Calculated properties

r2SCAN+SOC gives ZnLa2O4 (space group Pnma) a band gap E_g including spin-orbit coupling (r2SCAN) of 3.28 eV. r2SCAN+SOC predicts that HfOsBe4 (space group F-43m) has a band gap E_g including spin-orbit coupling (r2SCAN) of 0.21 eV. r2SCAN+SOC gives PdRbCsCl4 (space group Pmmm) a band gap E_g including spin-orbit coupling (r2SCAN) of 1.84 eV. r2SCAN+SOC gives Au3KSeS (space group P3m1) a band gap E_g including spin-orbit coupling (r2SCAN) of 1.18 eV. r2SCAN+SOC gives C19H11BrN2O3 (space group P-1) a band gap E_g including spin-orbit coupling (r2SCAN) of 2.30 eV. r2SCAN+SOC predicts that C10H11AuIN3 (space group P-1) has a band gap E_g including spin-orbit coupling (r2SCAN) of 2.46 eV. In experiments on LiTe0.5S1.5 (P21/c), the optical gap is 1.95 eV (at an unstated temperature, from the optical absorption spectrum). r2SCAN+SOC gives ordered LiTe0.5S1.5 (space group P2_1/c) a band gap E_g including spin-orbit coupling (r2SCAN) of 1.34 eV. r2SCAN+SOC predicts that YBaLiCl6 (space group P-31c) has a band gap E_g including spin-orbit coupling (r2SCAN) of 5.73 eV.